At the r2SCAN level, monoclinic SbB₃O₆ (space group C2) shows an atomic volume of 11 Å³ per atom.

At the r2SCAN+D3(BJ) level, tetragonal Mg₅OSe₄ (space group I4̄m2) shows an atomic volume of 22 Å³ per atom.

According to PBEsol, monoclinic Nb₂Cr₂C₃ (space group C2/m) has an atomic volume of 11 Å³ per atom.

According to r2SCAN, tetragonal Li₃NaS₂ (space group P4̄m2) has an atomic volume of 17 Å³ per atom.

At the MACE-MPA-0+D3(BJ) (machine-learned potential) level, monoclinic GaCuBeS₃ (space group Cc) shows an atomic volume of 17 Å³ per atom.

At the HSE06 level, tetragonal InCuSiTe₄ (space group I4̄) shows an atomic volume of 32 Å³ per atom.

According to r2SCAN, trigonal ZrTlLiF₆ (space group P312) ((0001) in-plane biaxial strain of +3%) has an atomic volume of 18 Å³ per atom.

At the HISS level, Hf4AuSiC2 (space group P-6m2) shows an atomic volume of 16 Å³ per atom.

At the SevenNet-l3i5 (machine-learned potential) level, monoclinic Cr₂Mo₂C₃ (space group C2/m) shows an atomic volume of 11 Å³ per atom.

At the r2SCAN level, orthorhombic Al₄ZnCu₂Fe₃ (space group Pmmm) shows an atomic volume of 12 Å³ per atom.

At the PBE level, tetragonal ThOTe (space group P4/nmm) shows an atomic volume of 22 Å³ per atom. When ThOTe (P4/nmm) is measured, the volume is 21.27 Å³/atom (100 K, diffraction).

At the r2SCAN level, orthorhombic Rh₄Y₅ (space group Pnma) shows an atomic volume of 22 Å³ per atom.

According to r2SCAN, triclinic MoSb₂O₆ (space group P1̄) has an atomic volume of 14 Å³ per atom. As measured, it has a volume of 14.05 Å³/atom (diffraction).

At the r2SCAN level, trigonal UPtSrO₆ (space group P3̄1c) shows an atomic volume of 15 Å³ per atom.

At the r2SCAN level, Ti4MnBe3 (space group P4/mmm) shows an atomic volume of 13 Å³ per atom.

According to r2SCAN, monoclinic Ta₂La₅O₁₂ (space group C2/m) has an atomic volume of 16 Å³ per atom.